Calculated properties

We ran HSE06 hybrid DFT on Zn8O2(BO3)3(OH)3 in R32 and found that its calculated band-gap energy is 4.42 eV.

We ran HSE06 hybrid DFT on Hg3PuO2F6 in Cmmm and found that its calculated band-gap energy is 2.51 eV.

We ran BEEF-vdW on HfTi2Cu4Si4 in Imm2 (+1% isotropic strain within the (010) plane) and found that its calculated band-gap energy is 0.00 eV.

When Ge5SnS5Te in P3m1 is calculated with HSE06 hybrid DFT (remark: doubtful: it relaxed to a cell whose proportions differ from the given one's by over 8%), the calculated band-gap energy is 0.00 eV.

When delta-dierbium trisulfide is calculated with GGA-PBE (remark: 4f levels left out), the calculated band-gap energy is 1.46 eV. Measurements on it find a band gap of 2.58 eV (monoclinic, single crystal).

When Au3In2Sb in Immm is calculated with HSE06 hybrid DFT, the calculated band-gap energy is 0.00 eV.

We ran r2SCAN+rVV10 on GeSb2Se5 in P-1 and found that its calculated band-gap energy is 1.42 eV.

We ran HSE06 hybrid DFT on CaPt2ZnGe in P4/nmm (on the lattice of CaPt2ZnSi) and found that its calculated band-gap energy is 0.00 eV.

We ran r2SCAN meta-GGA on AgIrS2 in P2_1/m and found that its calculated band-gap energy is 1.06 eV.

We ran GGA-PBEsol on CoPt3 in Pm-3m (+0.5% axial strain in the [001] direction) and found that its calculated band-gap energy is 0.00 eV.

When barium silicofluoride (BaSiF6) in R-3m is calculated with HSE06 hybrid DFT, the calculated band-gap energy is 10.17 eV.

We ran HSE06 hybrid DFT on lutetium dioxycarbonate (Lu2O2(CO3)) in Fmm2 and found that its calculated band-gap energy is 5.91 eV.

When Sr3Zn4Si2 in C2/m is calculated with r2SCAN meta-GGA, the calculated band-gap energy is 0.00 eV.

When Ca3MgO4 in Pmmm is calculated with revPBE0, the calculated band-gap energy is 6.43 eV.

We ran HISS on Zr3Ti2Zn in P4/mmm and found that its calculated band-gap energy is 0.00 eV.

When CdIn2GeN4 in I-42m is calculated with HSEsol, the calculated band-gap energy is 1.27 eV.

We ran BEEF-vdW on ordered Cd0.5Zn0.5S (010) in Pmc2_1 (6.9 Å thick) and found that its calculated band-gap energy is 2.04 eV.

We ran HSE06 hybrid DFT on Mg2Cd2ZnSe5 in Imm2 and found that its calculated band-gap energy is 2.27 eV.

We ran HSE06 hybrid DFT on Sc(O2)(OH)·3H2O in Cm and found that its calculated band-gap energy is 5.38 eV.

When K4Si5O12 in I-4 is calculated with HSE06 hybrid DFT, the calculated band-gap energy is 5.84 eV.

When Ni9Sn2Ge in P4/mmm is calculated with HSE06 hybrid DFT, the calculated band-gap energy is 0.00 eV.

We ran r2SCAN meta-GGA on FeCuSb in P4/nmm and found that its calculated band-gap energy is 0.00 eV.

We ran HISS on LuSbI6 in C2 and found that its calculated band-gap energy is 3.38 eV.

When Al8N2AsP3Sb2 in C2 is calculated with r2SCANh, the calculated band-gap energy is 1.61 eV.

We ran HSE06 hybrid DFT on Ca6ZrS8 in Fm-3m and found that its calculated band-gap energy is 3.08 eV.

We ran HSE06 hybrid DFT on ZrO2 in P42/nmc (+1.5% shear strain between [100] and [001]) and found that its calculated band-gap energy is 5.69 eV. Experiment gives unstrained ZrO2 (tetragonal, P42/nmc) a band gap of 5.8 eV.

We ran HSE06 hybrid DFT on Sc3SnO in Pm-3m (constrained to the La3SnO lattice) and found that its calculated band-gap energy is 0.00 eV.

When BaIn2 in P6_3/mmc is calculated with DFT-LDA, the calculated band-gap energy is 0.00 eV.

We ran HSE06 hybrid DFT on BeZrO3 in R-3c and found that its calculated band-gap energy is 5.73 eV.

We ran r2SCANh on BiInSe3 in R3m and found that its calculated band-gap energy is 1.41 eV. Experimentally, BiInSe3 (alloy, R-3m) has a band gap of 0.85 eV (film, optical).

We ran HSE06 hybrid DFT on CaPd3Au2 in P6/mmm and found that its calculated band-gap energy is 0.00 eV.

When sillenite-type Bi12TiO20 is calculated with revTPSS, the calculated band-gap energy is 2.37 eV. As measured, it has an optical gap of 2.9 eV (sillenite, approximate absorption edge).